First-principles data

compound  symmetry  system  functional  remark  result  lab value
SrMgRuGa2  P4/mmm, tetragonal  -  r²SCAN  -  shear modulus G 28.2 GPa; Young's modulus (Y) 74.6 GPa; Poisson's ratio σ 0.32; ρ_calc 5.13 g/cm3; bulk modulus −V(∂P/∂V) 70.5 GPa; universal elastic anisotropy index 13  -
Zn2Ga3Ge5  I4/mmm, tetragonal  -  r²SCAN  -  formation enthalpy 0.24 eV atom⁻¹  -
Ti3ZnC2  P6_3/mmc, hexagonal  -  r²SCAN  -  unscreened Drude plasma energy 3.55 eV; smallest principal Drude plasma energy ħω_p 1.76 eV; lowest plasmon energy 12.87 eV; solar absorptivity of the opaque material 47 %; T_vis of a 10 nm film 32 %; width of the photon-energy range with hyperbolic dispersion 0.00 eV  -
cubic MgAl2O4(110) covered by bcc Mo(110)  -  -  r²SCAN+rVV10 with HSE06 band edges  this method failed a lab check: a barrier's change between two metals on one substrate  Schottky barrier Φn 3.04 eV; Schottky barrier Φp 4.23 eV  -
double perovskite Ca2ScOsO6  -  calculated at 600 K  r²SCAN  -  phonon thermal conductivity (κph) 3.4 W/m·K; phonon thermal conductivity of the isotopically pure crystal 3.4 W/m·K; lattice thermal conductivity at a grain size of 100 nm 2.8 W/m·K; phononic thermal diffusivity 1.1 mm²/s; constant-volume heat capacity 3.24 MJ/(m³ K); heat-capacity-weighted anharmonic phonon linewidth as a percentage of frequency 4.3  -
Ba2MgGa3Ge4  P-4m2, tetragonal  -  r²SCAN  -  ⟨q_Bader⟩(Ba) 1.25 e; ⟨q_Bader⟩(Mg) 1.48 e; ⟨q_Bader⟩(Ga) 0.01 e; ⟨q_Bader⟩(Ge) -1.00 e  -
Ru5CuAl6  Immm, orthorhombic  -  r²SCAN  -  shear modulus G 115 GPa; Young's modulus (Y) 290 GPa; Poisson's ratio σ 0.26; ρ_calc 7.66 g/cm3; bulk modulus −V(∂P/∂V) 204 GPa; universal elastic anisotropy index 0.07  -
Zr2Pd3In  P-3m1, trigonal  -  r²SCAN  -  mean atomic volume 18.3 A^3/atom  -
α-PbO2-type MgH2  -  -  r²SCAN  -  formation enthalpy -0.26 eV atom⁻¹  MgH2 (rutile, P42/mnm): formation enthalpy -75.3 kJ/mol
NaGdSe2  R-3m, rhombohedral  (10-14) facet, terminated by NaGdSe2 over NaGdSe2, from the bulk band edges  HSE  -  surface electron affinity (EA) 2.91 eV  -
CaIn4S5  Imm2  -  r²SCAN+rVV10  -  magnetization M 0.00 μB/atom  -
Zr2CuGe4  Cmcm, orthorhombic  -  r²SCAN  -  bulk modulus 122 GPa  -
Pm3Sm5N8  R-3m  -  r²SCAN  -  mean atomic volume 16.3 A^3/atom  -
NaScGe2O6  C2/c  electrons  r²SCAN with spin–orbit coupling  -  maximum PF/τ at 300 K 2.9 ×10¹⁰ W/(m K² s); maximum PF/τ at 600 K 7.9 ×10¹⁰ W/(m K² s); maximum PF/τ at 900 K 14 ×10¹⁰ W/(m K² s)  -
Y6RuIr5  Immm  -  r²SCAN  -  PDOS(EF) of yttrium 4d orbitals per eV per atom of Y 0.15; PDOS(EF) of ruthenium 4d orbitals per eV per atom of Ru 0.38; PDOS(EF) of iridium 5d orbitals per eV per atom of Ir 0.31  -
ordered Mg0.5Zn0.5S  P3m1, trigonal  ε = +3% along [1-100], all other strain components zero  GGA-PBEsol  -  energy relative to the unstrained structure 5.697 meV per atom; stress along the uniaxial loading direction (positive for tension) 2.874 GPa  -
Pnma PrScO3(001) on R-3m SrCN2(01-12), fit 2  -  -  r²SCAN+rVV10  -  ideal work of separation 1.20 J m⁻²; d_min (film–substrate) 2.42 angstrom; interface dipole Δ 1.17 eV  -
Hf2PdPt3  P4mm, tetragonal  -  GGA-PBEsol  -  lowest q = 0 optical phonon frequency ν_opt (minus sign if imaginary) 70.08 cm-1  -
Sr2CaMoN4  Pmn2_1, orthorhombic  -  r²SCAN  -  electron Fröhlich coupling constant 2.52; polaronic binding energy of a conduction electron 147 meV; electron polaron effective mass 3.1 m₀; Fröhlich electron-phonon coupling parameter for holes 2.50; h⁺ polaron binding energy 147 meV; polaronic hole mass 3.0 m₀  -
Mo2BSn  P6_3/mmc, hexagonal  -  HSE  doubtful: it includes the strain energy of another functional's geometry  formation enthalpy -0.11 eV atom⁻¹  -
amorphous Hf0.9Mg0.1O1.9  -  -  r²SCAN with HSE06's shift  a learned potential made the glass  computed Tauc gap 5.42 eV; index of refraction at 633 nm 2.082  -
Ba4GeTeIBr  Imma, orthorhombic  Imma ordering, 100% unlike pairs  SevenNet-l3i5 (machine-learned potential)  -  mean atomic volume 43.7 A^3/atom  -
CsAuP  Cmce, orthorhombic  -  r²SCAN+rVV10  -  ρ_calc 6.64 g/cm3; formation energy with respect to competing phases -34 meV per atom; energy of cohesion 3.30 eV atom⁻¹  -
C26H36Cd2N2S6  P-1, triclinic  -  r²SCAN+rVV10  -  bulk modulus 12 GPa  -
AgZn2AlS4  I-42m, tetragonal  -  a hybrid's calculation of manganese's light (HSE06 ΔSCF on r²SCAN+U's structure, scaled to measurement)  -  Mn²⁺ photoluminescence (PL) energy 2.079 eV  -
Ba8Ti3Ta4O24  P-3m1, trigonal  -  HSE  -  computed band gap 3.43 eV  -
Rb2SiP4O13  P-1, triclinic  -  r²SCAN  -  stiffness coefficient c24 1.7 GPa; stiffness coefficient c25 0.8 GPa; stiffness coefficient c26 -11.0 GPa; stiffness coefficient c34 6.2 GPa; stiffness coefficient c35 -1.0 GPa; stiffness coefficient c36 -0.2 GPa  -
WO(Se2O5)(SeO3)  Cc, monoclinic  -  HSE  -  computed lowest direct bandgap 3.68 eV; computed energy gap including spin-orbit interaction 3.55 eV; computed smallest direct gap including spin–orbit coupling (SOC) 3.65 eV  -
In3N2As  P63mc  -  GGA-PBEsol  -  mean atomic volume 19.1 A^3/atom  -
RbCuS  I4/mmm, tetragonal  initial space group I-4m2  r²SCAN  -  computed band gap 1.84 eV  -
RhIrP6  C2/m  193Ir Mössbauer spectrum  r²SCAN  -  iridium isomer shift referenced to metallic iridium 0.52 mm/s  -
19H-SiC  P3m1  holes  HSE06 with spin–orbit coupling  -  Seebeck coefficient at 600 K and a carrier concentration of 1e+20 cm⁻³ 304 μV/K; Seebeck coefficient at 600 K and a carrier concentration of 1e+21 cm⁻³ 122 μV/K  -